Computed values

crystal; space group; system; functional; remark; result; expt.
La2Pt3AgAs4; P-4m2; -; r2SCAN; -; "absorption cross section per particle volume (C_abs/V) for a small sphere immersed in water, 400 to 700 nm 15 μm²/μm³; absorption cross section per particle volume (C_abs/V) for a small sphere immersed in water, 700 to 1350 nm 7.3 μm²/μm³"; -
C4H10O; P1; -; r2SCAN+rVV10; -; "elastic modulus c45 0.7 GPa; elastic modulus c46 -1.7 GPa; elastic modulus c56 -4.2 GPa"; -
InAl3P2Sb2; Cm; +1% equibiaxial strain in (001); r2SCAN+SOC; -; average volume per atom 26 Å3/atom; -
Pd5Cu2Au5; C2/m; -; r2SCAN; -; density of states at the Fermi level with spin-orbit coupling 0.43 per eV per atom; -
Mg8Ni; I4/mmm; -; r2SCAN; -; Ni 3d PDOS at EF (states/eV/Ni atom) 0.44; -
Ac6CrGe2S14; P1; -; r2SCAN+rVV10; -; absolute local spin moment on Cr including SOC 3.43 μ_B; -
ZrCo4Pt; F-43m; -; r2SCAN; -; "unscreened plasma frequency 3.43 eV; RMS Fermi velocity 2.28 ×10⁵ m/s; ρ0λ product 13.1 ×10⁻¹⁶ Ω m²; degree of spin polarization of the current 62 %"; -
Si5O(PO4)6; R-3; interstitial O; r2SCAN with HSE06 band edges; further charges may be stable; "zero-phonon line for hole capture in charge state -2 4.31 eV; Franck–Condon shift for hole capture at charge -2 2.02 eV; PL band maximum ħω_max for radiative capture of a VBM hole in charge state -2 2.29 eV; FWHM at room temperature of the luminescence from hole capture by a centre of charge -2 0.89 eV"; -
Eu2TeI2; P-3m1; -; r2SCAN+rVV10; -; electron effective mass 0.42 m₀; -
AgMgAsO4; I-4; -; r2SCAN; -; "vibrational free energy F_vib at T = 50 K 68 meV per atom; vibrational free energy F_vib at T = 100 K 64 meV per atom; vibrational free energy F_vib at T = 200 K 51 meV per atom; vibrational free energy F_vib at T = 298 K 30 meV per atom; vibrational free energy F_vib at T = 600 K -69 meV per atom; vibrational free energy F_vib at T = 1000 K -255 meV per atom"; -
LaLuFe2O6; R32; -; PBEsol+SOC; -; "DOS near EF (about ±0.4 eV) 0.618 states/eV per atom; largest single-site spin moment (m_max) 3.101 μ_B; maximum absolute local orbital moment 0.066 μ_B"; -
HfZr2SiC4; P3m1; pressure: 2.5 GPa; HSE06; -; relative volume variation -1.490 %; -
ScPdGa; Pnma; (100) facet, half a plane of Sc termination above Ga; r2SCAN; -; electron work function 3.6 eV; -
Y5Ir4Cu; P4/mmm; -; r2SCAN; -; "mean net atomic charge of Y from Bader analysis 1.67 e; mean net atomic charge of Ir from Bader analysis -1.78 e; mean net atomic charge of Cu from Bader analysis -1.22 e"; -
BaSrGdSbO6; P-1; -; r2SCAN; -; "hole effective mass at 13° from the normal to the bc plane 1.0 m₀; mh* (13° from b) 2.1 m₀; c-axis hole effective mass 20 m₀"; -
YScSe2O6F2; Pm; -; PBE0; doubtful: it includes the strain energy of another functional's geometry; excess enthalpy over a mechanical mixture of P21/m YSeO3F and P21/m ScSeO3F 21.42 meV per atom; -
Cu2CdGeTe4; I-42m; -; r2SCAN; -; "mass density 5.97 g/cm3; signed distance to the hull of all other phases (positive above) 12 meV per atom; cohesive energy Ec 2.96 eV per atom"; density 6.12 g/cm³ (stannite, 300 K, X-ray)
ZnMnO(AsO4); Pnma; -; r2SCAN+U shifted to the HSE06 gap; -; "threshold energy for direct absorption of 1 per micrometer 3.05 eV; calculated E_onset − Eg 0.47 eV; threshold energy for direct absorption of 10 per micrometer 3.59 eV; optical absorption coefficient for vertical transitions at a wavelength of 589 nm 0.00 per μm; maximum theoretical PV efficiency for a 0.5-micrometer-thick absorber (direct absorption only) 3.7 %"; -
UNi4Zn; F-43m; neutral V_Zn center, supercell size: 24 atoms, reference: pure elements; rMS-RPBEl; doubtful: it includes the strain energy of another functional's geometry; defect formation energy 1.5 eV; -
sylvanite (AgAuTe4); -; -; AM05; the same as without the splitting, since it is a metal in AM05; highest Γ-point phonon frequency including LO-TO splitting 170 cm⁻¹; -
o-Fe7C3; Pnma; -; rev-vdW-DF2; -; average volume per atom 9 Å3/atom; volume 9.31 Å³/atom (diffraction)
MoTeSe; R3m; temp. 600 K; r2SCAN+rVV10; -; "median group velocity of heat-carrying phonons along the direction of highest thermal conductivity 2.1 km s⁻¹; median lifetime of heat-carrying phonons along the direction of highest thermal conductivity 14 ps"; -
BaIr; P6_3/mmc; -; r2SCAN+rVV10; -; "absorption cross section per particle volume (C_abs/V) for a small sphere immersed in water, 400 to 700 nm 15 μm²/μm³; absorption cross section per particle volume (C_abs/V) for a small sphere immersed in water, 700 to 1350 nm 6.2 μm²/μm³"; -
Ni2MnPtO8; P2/m; at 600 K; r2SCAN+U; "metallic, and in good metals electrons carry most of the heat; the lattice part leaves out scattering by electrons, so may be too high"; "lattice contribution to the thermal conductivity 7.8 W m⁻¹ K⁻¹; kL (no isotope scattering) 7.8 W m⁻¹ K⁻¹; phonon thermal conductivity for a grain size of 100 nm 6.2 W m⁻¹ K⁻¹; lattice thermal diffusivity 2.0 mm²/s; CV 3.96 MJ/(m³ K); anharmonic phonon line width in % of frequency (heat-capacity-weighted average) 2.4"; -
half-Heusler MgPtSn; -; -; r2SCAN; -; "shortest Mg–Pt distance 2.73 Å; shortest Pt–Sn distance 2.73 Å"; -
α-quartz silicon(IV) oxide; -; C_Si–F_O center; HSE06; -; "trap level Et − Ev (+/0) 5.09 eV; donor ionization energy (+/0) 2.69 eV; acceptor ionization energy (0/−) 6.45 eV; trap depth Ec − Et (0/−) 1.34 eV"; -
CaY3Mn4O12; Pm; temp. 600 K; r2SCAN+U; -; "50% thermal conductivity accumulation frequency 78 cm⁻¹; 90% thermal conductivity accumulation frequency 327 cm⁻¹"; -
CaPuTiO6; P-31c; -; r2SCAN shifted to the HSE06 gap; -; "calculated E_onset − Eg 0.08 eV; threshold energy for direct absorption of 10 per micrometer 3.09 eV; optical absorption coefficient for vertical transitions at a wavelength of 589 nm 0.00 per μm; maximum theoretical PV efficiency for a 0.5-micrometer-thick absorber (direct absorption only) 7.7 %"; -
KLiVCl6; C2; -; HSE06; -; maximum absolute site-projected moment within V spheres 0.95 μ_B; -
SrPd4Bi2; I4/mcm; Au_Pd center, with 6.25% gold; r2SCAN; -; DOS near EF (about ±0.4 eV) 0.477 states/eV per atom; -
CsCeCdSe3; Cmcm; -; PBEsol; -; net spin moment 0.2 Bohr magnetons per atom; -
YRh2PtB; P4/mmm; on the lattice of LaRh2PtB; r2SCAN; doubtful; resistivity ρ at 300 K 18 uOhm cm; -